Simulation summary

Task: estimate the hybrid DFT (HSE06) result for ordered Ga0.75Al0.25N (space group R3m) (-0.8% strain applied along the [11-20] axis).
Answer: lattice constant a 3.158 Å, lattice constant c 30.97 Å, density 5.472 g/cm³, mean distance to the nearest neighbour 1.919 Å, shortest distance from Ga to its first shell of neighbours 1.933 Å and longest distance from Ga to its first shell of neighbours 1.958 Å

Task: estimate the DFT (r2SCAN) result for Mo substituting for Pd in L12 PdCu3 (space group Pm-3m) (1 in 8).
Answer: lattice constant a 3.676 Å, mean distance from the doped site to its 12 nearest neighbours 2.595 Å and change in volume per atom 0.348 %

Task: estimate the DFT (r2SCAN) result for Al at the As position in Ba4AsSe2 (space group Cmcm) (16.7% Al substitution).
Answer: lattice constant a 4.674 Å, lattice constant b 15.29 Å, lattice constant c 15.59 Å, mean distance from the doped site to its 6 nearest neighbours 3.529 Å and change in volume per atom 1.263 %

Q: What does HSE06+D3 give for KH3Se2O6 (space group Pbcn)?
A: The lattice constant a is 15.882 Å, the lattice constant b is 6.182 Å and the lattice constant c is 6.302 Å.

Q: What does DFT (PBEsol) give for ordered In0.8Ga0.2Sb (space group I-4)?
A: The lattice constant a is 10.18 Å, the lattice constant c is 6.442 Å, the density is 5.664 g/cm³, the mean distance to the nearest neighbour is 2.738 Å, the shortest distance from In to its first shell of neighbours is 2.815 Å and the longest distance from In to its first shell of neighbours is 2.826 Å.

Task: estimate the revPBE+D3 result for NdAlGe (space group I41md).
Answer: lattice constant a 4.193 Å and lattice constant c 14.628 Å
Measurements on it find a = 4.231, c = 14.636 Å (tetragonal LaPtSi type, 173 K, single crystal x-ray diffraction).

Task: estimate the DFT (r2SCAN) result for Nb5SiAs2 (space group C2/c).
Answer: lattice constant a 11.31 Å, lattice constant b 10.08 Å and lattice constant c 5.123 Å

Task: estimate the revPBE result for CuBaSF (space group P4/nmm).
Answer: lattice constant a 4.172 Å and lattice constant c 9.195 Å
In the lab, CuBaSF (P4/nmm) shows a = 4.123, c = 9.033 Å.